Computed values

We ran r2SCAN meta-GGA on Pt6GaSn (space group P4/mmm) and found that its mean atomic volume is 15.6 Å^3/atom.
When LaCuTe (space group P-6m2) is calculated with r2SCAN+rVV10, the mean atomic volume is 24.3 Å^3/atom.
We ran r2SCAN meta-GGA on rocksalt lanthanum nitride (space group Fm-3m) and found that its mean atomic volume is 18.7 Å^3/atom. Measurements on LaN (Fm-3m) find a volume of 18.62 Å³/atom (diffraction).
When Hf4Fe3Cu (space group P4/mmm) is calculated with r2SCAN meta-GGA, the mean atomic volume is 15.9 Å^3/atom.
When SrAu2InSn (space group Imm2) is calculated with DFT (PBEsol), the mean atomic volume is 24.3 Å^3/atom.
We ran DFT (PBEsol) on zirconium disulfide (ZrS2) (space group Fm-3m) and found that its mean atomic volume is 19.8 Å^3/atom.
We ran MACE-MPA-0 (machine-learned potential) on 6H hexagonal perovskite Ba3SrTa2O9 and found that its mean atomic volume is 17.0 Å^3/atom. In the lab, it shows a volume of 16.35 Å³/atom (diffraction).
When Zr5SnSi2 (space group I4/mcm) is calculated with PET-OMat-S (machine-learned potential), the mean atomic volume is 20.5 Å^3/atom.
When LaGdLu2Co4Si4 (space group Imm2) is calculated with MACE-MPA-0 (machine-learned potential), the mean atomic volume is 17.8 Å^3/atom.
We ran HSE06 hybrid DFT on ordered Cd0.75Zn0.25S0.5Te0.5 (space group R3m) (+0.5% biaxial strain in the (0001) plane) and found that its mean atomic volume is 28.8 Å^3/atom.
When HfTe (space group I4_1md) is calculated with r2SCAN meta-GGA, the mean atomic volume is 23.5 Å^3/atom.
When HfTaSe4 (space group P2/m) is calculated with r2SCAN+rVV10, the mean atomic volume is 24.1 Å^3/atom.